Computed values

According to rMS-RPBEl, rubidium silver telluride (RbAg3Te2) (P-3m1, no. 164) (+1.6% biaxial strain in the (0001) plane, other dimensions held) has a calculated smallest valence-to-conduction band gap at the same k-point of 2.479 eV.

According to DFT-PBEsol, LiNbO3-type ZnGeO3 (R3c) (at 4.5 GPa) has a calculated smallest valence-to-conduction band gap at the same k-point of 1.858 eV.

Measurements on ZnSe (P63mc) find a band gap of 2.83 eV (wurtzite, 300 K, direct). At the GW (G0W0 from HSE06) level, wurtzite ZnSe (P63mc, no. 186) shows a calculated smallest valence-to-conduction band gap at the same k-point of 2.969 eV.

According to DFT-HSE06, indium aluminum molybdenum oxide (InAlMo2O8) (P-3m1, no. 164) has a calculated smallest valence-to-conduction band gap at the same k-point of 4.188 eV.

In the lab, SnO2 (P42/mnm) shows a band gap of 3.7 eV (n-type). At the DFT-r2SCAN level, rutile SnO2 (P42/mnm, no. 136) (+3.6% uniaxial strain along [001]) shows a calculated smallest valence-to-conduction band gap at the same k-point of 1.476 eV.

In the lab, AgInTe2 (I-42d) shows a smallest direct gap of 1.12 eV (300 K, absorption). At the DFT-r2SCAN level, AgInTe2 (I-42d) shows a calculated smallest valence-to-conduction band gap at the same k-point of 0.531 eV.

At the DFT-HSE06 level, ZnGa4P4S (R3m, no. 160) (+1.5% biaxial strain in the (11-20) plane, other dimensions held) shows a calculated smallest valence-to-conduction band gap at the same k-point of 2.331 eV.

According to optB86b-vdW, PbZnSe2 (Cm) has a calculated smallest valence-to-conduction band gap at the same k-point of 1.374 eV.

According to r2SCAN+rVV10, Ga3Al5P8 (R3m) has a calculated smallest valence-to-conduction band gap at the same k-point of 2.364 eV.

Measurements on unstrained V2O5 (Pmmn) find a smallest direct gap of 2.3 eV (powder, diffuse reflectance). According to DFT-HSE06, orthorhombic V2O5 (Pmmn, no. 59) (+0.75% shear strain between [010] and [001]) (remark: doubtful: it relaxed to a cell whose proportions differ from the given one's by over 8%) has a calculated smallest valence-to-conduction band gap at the same k-point of 4.021 eV, an energy difference ΔE with respect to the unstrained lattice of 0.055 meV/atom and a shear stress τ of 0.158 GPa.

At the HISS level, HgSnSe (P3m1) shows a calculated smallest valence-to-conduction band gap at the same k-point of 1.050 eV, a Voigt–Reuss–Hill shear modulus of 7.49 GPa, a Young's modulus (Voigt–Reuss–Hill average) of 20.18 GPa, an elastic stiffness constant C11 of 51.65 GPa, an elastic stiffness constant C12 of 25.89 GPa and an elastic stiffness constant C13 of 15.36 GPa.

At the DFT-HSE06 level, NaIn4I5 (R-3m) (+2.4% biaxial strain in the (0001) plane) shows a calculated smallest valence-to-conduction band gap at the same k-point of 2.111 eV.